Q: What does r²SCAN give for cubic Zr3N4?
A: The highest electromechanical coupling k² in the thickness-shear mode is 1.8 %, the highest transverse thin-film piezoelectric coefficient e31,f is 1.02 C m⁻² and the maximum energy harvesting figure of merit is 2.6 GPa.

Q: What does HSE06 give for VS2 in P6_3mc, hexagonal (remark: not the ground state; doubtful)?
A: The computed bandgap is 0.00 eV.

Task: estimate the r2SCAN+rVV10 result for VC10O6N3H8 in C2, monoclinic.
Answer: number of 2p electrons per nitrogen atom in filled states 3.6, VBM-referenced center of mass of the occupied N 2p partial DOS -5.51 eV, number of 1s electrons per hydrogen atom in filled states 0.6 and VBM-referenced center of mass of the occupied H 1s partial DOS -6.34 eV

Q: What does r2SCAN with spin–orbit coupling give for holes in the valence band of Ag3PO4 in C2/c, monoclinic (remark: The undoped crystal's own electrons and holes change the coefficient by 10 μV/K or more up to 10¹⁸ per cm³ at 600 K and up to 10¹⁹ at 900 K, and the second set's often at heavier doping and lower temperature too. Those values, of which some even have their sign reversed, hang on the gap, and on giving electrons and holes the same relaxation time. r2SCAN usually makes a gap too narrow. HSE06 gives these bands a gap of 1.76 eV)?
A: The absolute Seebeck coefficient S(T = 900 K) at doping level N = 1e+18 cm⁻³ is -201 μV K⁻¹, the absolute Seebeck coefficient S(T = 900 K) at doping level N = 1e+19 cm⁻³ is 412 μV K⁻¹, the absolute Seebeck coefficient S(T = 900 K) at doping level N = 1e+20 cm⁻³ is 352 μV K⁻¹ and the absolute Seebeck coefficient S(T = 900 K) at doping level N = 1e+21 cm⁻³ is 160 μV K⁻¹.

Q: What does r2SCAN+rVV10 and r2SCAN give for SbTeI in C2/m, monoclinic?
A: The electron–LO-phonon coupling constant αe is 1.07, the electron polaron binding energy is 14 meV, the polaronic electron mass is 0.32 m₀, the hole Fröhlich parameter αh is 1.56, the hole polaron stabilization energy is 20 meV and the hole effective mass including the polaron correction is 0.77 m₀.

Task: estimate the r²SCAN result for Sc3Ni8In in R3m.
Answer: bulk modulus B0 159 GPa

Task: estimate the r²SCAN result for the (011) surface plane of Sc5Pd4Si6 in Immm, orthorhombic (ScSi-terminated, with Sc beneath).
Answer: work function φ 3.20 eV

Q: What does r²SCAN give for Sr2YbSbO6 in P2_1/c, monoclinic?
A: The energy above the hull (EAH) is 0.0 meV/atom, the E_coh is 5.37 eV/atom, the ρ is 6.81 g/cm3 and the formation energy E_f calculated with spin–orbit coupling (SOC) is -2.853 eV/atom.

Q: What does r²SCAN give for the (20-1) surface plane of La3Co2Ga3 in C2/m, monoclinic (LaGa-terminated, with Co beneath)?
A: The work function φ is 3.17 eV.

Task: estimate the r2SCAN+U result for SrCmVO4 in Aem2.
Answer: effective density of states in the valence band at 300 K 3.8e+20 per cm³, splitting between the top valence band and the next same-spin band 0.00 eV and separation of the valence-band edges of the two spin channels 1.73 eV

Task: estimate the vdW-DF2 result for CuF2 in Cmce, orthorhombic (remark: doubtful: the gap is so narrow that the bands may be crossed or inverted).
Answer: computed bandgap 0.06 eV

Task: estimate the r²SCAN result for K2TiSi3O9 in P63/m.
Answer: shear modulus μ 48.2 GPa, modulus of elasticity in tension 120 GPa, Poisson's coefficient ν 0.25, ρ 2.97 g/cm3, hydrostatic bulk modulus 77.6 GPa and elastic anisotropy index Aᵁ 0.45

Q: What does HSE06 give for ScAlN2 in P2/m, monoclinic?
A: The computed widest band gap in the vicinity of the Fermi level is 1.900 eV and the computed highest occupied to lowest unoccupied eigenvalue gap is 1.900 eV.

Task: estimate the EAM (force field) result for Ti2TaMo3 in P4mm (remark: without LO-TO splitting).
Answer: highest phonon wavenumber at q = 0 (without LO–TO splitting) 261 1/cm

Task: estimate the r²SCAN result for TaNb2Ru6Pt3 in C2/m, monoclinic.
Answer: ΔHf -0.47 eV/atom

Task: estimate the r2SCAN+rVV10 result for C7H6AgN5 in P2_1/c, monoclinic.
Answer: number of 1s electrons per hydrogen atom in filled states 0.6 and VBM-referenced center of mass of the occupied H 1s partial DOS -6.59 eV

Task: estimate the r²SCAN result for PoF4 in I4_1/amd, tetragonal.
Answer: m* of holes parallel to the (001) plane 2.5 m₀ and mh* along c 4.9 m₀

Task: estimate the rev-vdW-DF2 result for an ultrathin sheet of YZnPS in R-3m, rhombohedral (layer count 2) (remark: doubtful: the cell isn't fully relaxed).
Answer: cleavage energy Ecl 0.34 J m-2

Q: What does HSE06 give for a complex of a substitutional arsenic impurity and a substitutional boron impurity in Si-I?
A: The μ_spin(q = 0) is 0 μ_B.

Q: What does r2SCAN with spin–orbit coupling give for Mn2Pt3Cu3 in Pmmm, orthorhombic?
A: The magnetocrystalline anisotropy coefficient is 1.07 MJ/m³ and the MCA energy is 0.37 meV per magnetic atom.

Q: What does r2SCAN+SOC give for Ba3Sr2Al5Sn in P-6m2, hexagonal (remark: doubtful)?
A: The density of states N(E) averaged over approximately EF ± 0.4 eV is 0.382 states/eV per atom.

Q: What does HSE06 give for MnGa4 in Im-3m, cubic (P = 8 GPa)?
A: The mean atomic volume is 16.5 Å³ per atom.

Task: estimate the PBEsol with spin–orbit coupling result for TiPt5Ga in P4/mmm, tetragonal.
Answer: electron–phonon mass-enhancement parameter λ 0.18, relative contribution of the three lowest phonon branches to λ 27 %, superconducting critical temperature Tc 0.00 K, Tc (anisotropic) 0.00 K, phonon-enhanced Sommerfeld coefficient 7.6 mJ/(K² mol of formula units) and Fermi-level density of states g(EF) summed over spin 0.39 per eV per atom

Task: estimate the r²SCAN result for O as an interstitial at the interface of CoSi2(110) on Si(110) (1.59×10¹⁴ per cm²) (remark: an idealized interface; this method failed its lab check).
Answer: electron injection barrier at the contact 0.32 eV and p-type Schottky barrier height 0.46 eV

Q: What does r²SCAN give for Pt7InBi2P2 in I4/mmm?
A: The electric field gradient Vzz at In is 2.72 ×10²¹ V/m², the electric field gradient asymmetry η at the indium nucleus is 0.00, the magnitude of the In quadrupole coupling constant is 50.8 MHz, the highest ν_NQR(In) is 8.46 MHz, the electric field gradient Vzz at Bi is -21.8 ×10²¹ V/m² and the electric field gradient asymmetry η at the bismuth nucleus is 0.00.

Task: estimate the r2SCAN+rVV10 result for C6H14ClNO6 in P2_1, monoclinic.
Answer: electron effective mass mn* (density of states) 11 m₀, conduction-band effective DOS at 300 K 8.7e+20 per cm³, energy separation to the next conduction band 0.00 eV, effective mass (holes) 22 m₀, valence-band density-of-states effective mass 13 m₀ and effective density of states in the valence band at 300 K 1.2e+21 per cm³

Q: What does r2SCAN+rVV10 give for Ni5GaTe2 in I4/mmm, tetragonal (remark: metallic, and in good metals electrons carry most of the heat)?
A: The K/G is 1.44, the longitudinal sound velocity is 3.42 km/s, the vt is 2.06 km/s, the vm is 2.27 km/s, the TD is 268 K and the κ_min is 0.66 W/m-K.

Experimentally, Zn2P2O7 (C2/c) has a volume of 10.96 Å³/atom (diffraction).
Q: What does r²SCAN give for Zn2P2O7 in C2, monoclinic?
A: The mean atomic volume is 14.3 Å³ per atom.

Task: estimate the r2SCAN with spin–orbit coupling result for holes in thenardite (Na2SO4) in Fddd (remark: The holes are so heavy that they may hop rather than move in bands, which the calculation assumes).
Answer: absolute Seebeck coefficient S(T = 300 K) at doping level N = 1e+18 cm⁻³ 780 μV K⁻¹, absolute Seebeck coefficient S(T = 300 K) at doping level N = 1e+19 cm⁻³ 582 μV K⁻¹, absolute Seebeck coefficient S(T = 300 K) at doping level N = 1e+20 cm⁻³ 384 μV K⁻¹ and absolute Seebeck coefficient S(T = 300 K) at doping level N = 1e+21 cm⁻³ 185 μV K⁻¹

Q: What does r2SCAN+rVV10 give for P-6m2 WC(11-20) on top of R-3m LiPb(11-20)?
A: The work of interfacial separation is 2.37 J m-2, the shortest interatomic distance across the interface is 2.07 Å and the interfacial contact potential is 0.96 eV.

Q: What does MACE-MPA-0 (machine-learned potential) give for CaLa2CoNi in Pm, monoclinic?
A: The mean atomic volume is 26.3 Å³ per atom.

Task: estimate the r²SCAN result for ScPd7Ge2 in I4/mmm.
Answer: elastic modulus c11 218 GPa, elastic modulus c12 140 GPa, elastic modulus c13 120 GPa, elastic modulus c33 225 GPa, elastic modulus c44 45.9 GPa and elastic modulus c66 81.8 GPa